First-principles data

1T-platinum diselenide, neutral nitrogen at an interstitial site, simulation box of 27 atoms | HSEsol | density of states within about 0.4 eV of the Fermi energy: 0.159 states/eV per atom
La2CuO4 (Cmce), Al substituting for Cu, 1 in 4 | DFT-r2SCAN | density of states within about 0.4 eV of the Fermi energy: 0.088 states/eV per atom
B7N5P2 (No. 160), tellurium atom occupying a phosphorus lattice site (site 1 of 2), 25% Te doping | TASK | density of states within about 0.4 eV of the Fermi energy: 0.070 states/eV per atom
Sc3C2Sb (No. 194), neutral antimony-site vacancy, simulation box of 36 atoms | DFT-HSE06 (remark: doubtful: the average over energy may be far from the value at the Fermi level itself, and can even change the other way) | density of states within about 0.4 eV of the Fermi energy: 0.422 states/eV per atom
Sc2HfIr3 (No. 10) | DFT-HSE06 | density of states within about 0.4 eV of the Fermi energy: 0.226 states/eV per atom
NbPd14Zn (No. 123), indium atom occupying a palladium lattice site (site 1 of 5), 1 in every 28 substituted | HISS | density of states within about 0.4 eV of the Fermi energy: 0.506 states/eV per atom
fluorite-type PtSn2, antimony atom occupying a tin lattice site, 1 in every 16 substituted | DFT-PBEsol | density of states within about 0.4 eV of the Fermi energy: 0.399 states/eV per atom
Sn2Ge9Pb (No. 156) | optB88-vdW | density of states within about 0.4 eV of the Fermi energy: 0.135 states/eV per atom
TiAl2 (No. 65), ruthenium atom occupying an aluminum lattice site (site 1 of 3), 6.25% Ru doping | DFT-r2SCAN | density of states within about 0.4 eV of the Fermi energy: 0.527 states/eV per atom
Hf5Pd3 (No. 123), nickel atom occupying a palladium lattice site (site 1 of 2), 1 in every 12 substituted | DFT-PBEsol | density of states within about 0.4 eV of the Fermi energy: 0.792 states/eV per atom
Sn2GeC5 (Imm2) | rMS-RPBEl | density of states within about 0.4 eV of the Fermi energy: 0.245 states/eV per atom
Ti12CO3N2 (No. 35), pressure: 5 GPa | DFT-PBEsol | density of states within about 0.4 eV of the Fermi energy: 0.527 states/eV per atom
manganese diboride (No. 191) | DFT-r2SCAN | density of states within about 0.4 eV of the Fermi energy: 0.135 states/eV per atom | maximum site-projected spin moment: 2.797 Bohr magnetons [experiment: ordered moment = 2.6 μB (for Mn, by neutron diffraction)]
Hf3Zr3CN5 (P3m1), neutral N vacancy (site 5 of 5), 36-atom cell | DFT (LDA) | density of states within about 0.4 eV of the Fermi energy: 0.269 states/eV per atom
Sr2CuNiO3Se (No. 129) | DFT-PBEsol | density of states within about 0.4 eV of the Fermi energy: 0.417 states/eV per atom | spin polarization near EF: 7.26 % | maximum site-projected spin moment: 0.773 Bohr magnetons
Y6As2PSb3 (No. 12) | OFR2 | density of states within about 0.4 eV of the Fermi energy: 0.157 states/eV per atom